Electron affinity
- scandium: 0.18 eV
- titanium: 0.076 eV
- vanadium: 0.53 eV
- chromium: 0.68 eV